DFT results

Within DFT (r2SCAN), aeschynite-type CaTa<sub>2</sub>O<sub>6</sub> is found to have a volume at 300 K of 12.54 Å³/atom, a density at 300 K of 7.33 g/cm³, a static bulk modulus of 140 GPa, a bulk modulus at 0 K of 136 GPa, a bulk modulus at 300 K of 133 GPa and a heat capacity at constant pressure at 300 K of 172.8 J/(mol K). When CaTa2O6 (Pnma) is measured, the volume is 12.41 Å³/atom (diffraction). Within DFT (r2SCAN), alpha-Zn<sub>3</sub>(BO<sub>3</sub>)(PO<sub>4</sub>) is found to have a volume at 300 K of 11.06 Å³/atom, a density at 300 K of 4.38 g/cm³, a static bulk modulus of 103 GPa, a bulk modulus at 0 K of 100 GPa, a bulk modulus at 300 K of 98 GPa and a heat capacity at constant pressure at 300 K of 203 J/(mol K). As measured, it has a volume of 10.90 Å³/atom (diffraction) and a density of 4.442 g/cm³ (monoclinic, calculated from X-ray cell). Bi1 In1 O3 [Pnma, #62] was studied in DFT (r2SCAN), where its volume at 300 K equals 13.87 Å³/atom, its density at 300 K equals 8.90 g/cm³, its static bulk modulus equals 148 GPa, its bulk modulus at 0 K equals 145 GPa, its bulk modulus at 300 K equals 142 GPa and its heat capacity at constant pressure at 300 K equals 106.5 J/(mol K). In the lab, it shows a volume of 13.99 Å³/atom (diffraction). L12 Mn<sub>3</sub>Ge was studied in DFT (r2SCAN), where its volume at 300 K equals 14.10 Å³/atom, its density at 300 K equals 6.99 g/cm³, its static bulk modulus equals 82 GPa, its bulk modulus at 0 K equals 79 GPa, its bulk modulus at 300 K equals 74 GPa and its heat capacity at constant pressure at 300 K equals 98.0 J/(mol K). As measured, Mn3Ge (hexagonal, P63/mmc) has a bulk modulus of 66 GPa (resonant ultrasound spectroscopy). O2 Si1 [I-42d, #122] was studied in DFT (r2SCAN), where its volume at 300 K equals 15.16 Å³/atom, its density at 300 K equals 2.19 g/cm³, its static bulk modulus equals 23 GPa, its bulk modulus at 0 K equals 23 GPa, its bulk modulus at 300 K equals 23 GPa and its heat capacity at constant pressure at 300 K equals 44.4 J/(mol K). Measurements on O2 Si1 (P3121) find a volume of 12.58 Å³/atom (diffraction). Measurements on O2 Si1 (low quartz, P3121) find a heat capacity of 44.7 J/(mol K) (298 K). Measurements on O2 Si1 (phase not stated) find a density of 2.65 g/cm³ (crystalline). Measurements on O2 Si1 (rutile-type (stishovite), P42/mnm) find a bulk modulus of 302 GPa (ultrasonic interferometry). Within DFT (r2SCAN), Ba5 Nb4 O15 [P-3m1, #164] is found to have a volume at 300 K of 14.62 Å³/atom, a density at 300 K of 6.15 g/cm³, a static bulk modulus of 121 GPa, a bulk modulus at 0 K of 118 GPa, a bulk modulus at 300 K of 114 GPa and a heat capacity at constant pressure at 300 K of 497 J/(mol K). When it is measured, the volume is 14.28 Å³/atom (298 K, diffraction). Ruddlesden-Popper Sr2TiO4 [I4/mmm] was studied in DFT (r2SCAN), where its volume at 300 K equals 13.78 Å³/atom, its density at 300 K equals 4.94 g/cm³, its static bulk modulus equals 139 GPa, its bulk modulus at 0 K equals 135 GPa, its bulk modulus at 300 K equals 131 GPa and its heat capacity at constant pressure at 300 K equals 146.3 J/(mol K). In experiments on it, the volume is 13.58 Å³/atom (diffraction), the density is 4.7 g/cm³ and the heat capacity is 34.34 cal/(mol K) (298 K). β-Si<sub>3</sub>N<sub>4</sub> [P6<sub>3</sub>/m, #176] was studied in DFT (r2SCAN), where its volume at 300 K equals 10.47 Å³/atom, its density at 300 K equals 3.18 g/cm³, its static bulk modulus equals 255 GPa, its bulk modulus at 0 K equals 249 GPa, its bulk modulus at 300 K equals 249 GPa and its heat capacity at constant pressure at 300 K equals 91.7 J/(mol K). As measured, it has a volume of 10.40 Å³/atom (295 K, diffraction), a density of 3.2 g/cm³ (ceramic, hot-pressed, >95% Si3N4), a bulk modulus of 234 GPa (β) and a heat capacity of 98 J/(mol K) (ceramic, hot-pressed, fully dense). Ag3 Ge3 P6 Sn2 [I-43m, #217] was studied in DFT (r2SCAN), where its volume at 300 K equals 21.17 Å³/atom, its density at 300 K equals 5.41 g/cm³, its static bulk modulus equals 70 GPa, its bulk modulus at 0 K equals 69 GPa, its bulk modulus at 300 K equals 67 GPa and its heat capacity at constant pressure at 300 K equals 321 J/(mol K). In experiments on it, the volume is 20.26 Å³/atom (diffraction). O8 Sn1 Sr6 [Fm-3m, #225] was studied in DFT (r2SCAN), where its volume at 300 K equals 17.56 Å³/atom, its density at 300 K equals 4.87 g/cm³, its static bulk modulus equals 92 GPa, its bulk modulus at 0 K equals 90 GPa, its bulk modulus at 300 K equals 88 GPa and its heat capacity at constant pressure at 300 K equals 328 J/(mol K). TaN [P-62m] was studied in DFT (r2SCAN), where its volume at 300 K equals 11.44 Å³/atom, its density at 300 K equals 14.15 g/cm³, its static bulk modulus equals 325 GPa, its bulk modulus at 0 K equals 320 GPa, its bulk modulus at 300 K equals 317 GPa and its heat capacity at constant pressure at 300 K equals 36.4 J/(mol K). Experiment gives it a volume of 11.34 Å³/atom (diffraction), a density of 14.3 g/cm³ (ε, hexagonal), a bulk modulus of 288 GPa (powder, synchrotron X-ray diffraction in a diamond anvil cell) and a heat capacity of 41 J/(mol K) (ε, hexagonal). Within r2SCAN+rVV10, Cd2 Se3 Zn1 [Imm2, #44] is found to have a volume at 300 K of 26.39 Å³/atom, a density at 300 K of 5.53 g/cm³, a static bulk modulus of 58 GPa, a bulk modulus at 0 K of 57 GPa, a bulk modulus at 300 K of 57 GPa and a heat capacity at constant pressure at 300 K of 144.0 J/(mol K). stannite Cu<sub>2</sub>CdGeSe<sub>4</sub> [I-42m, #121] was studied in DFT (r2SCAN), where its volume at 300 K equals 23.31 Å³/atom, its density at 300 K equals 5.59 g/cm³, its static bulk modulus equals 64 GPa, its bulk modulus at 0 K equals 63 GPa, its bulk modulus at 300 K equals 61 GPa and its heat capacity at constant pressure at 300 K equals 192.0 J/(mol K). Experimentally, it has a density of 5.707 g/cm³ (stannite, 300 K, X-ray). CrB-type YSi [Cmcm] was studied in DFT (r2SCAN), where its volume at 300 K equals 21.96 Å³/atom, its density at 300 K equals 4.42 g/cm³, its static bulk modulus equals 93 GPa, its bulk modulus at 0 K equals 91 GPa, its bulk modulus at 300 K equals 90 GPa and its heat capacity at constant pressure at 300 K equals 47.0 J/(mol K). Experimentally, it has a density of 4.53 g/cm³ (X-ray).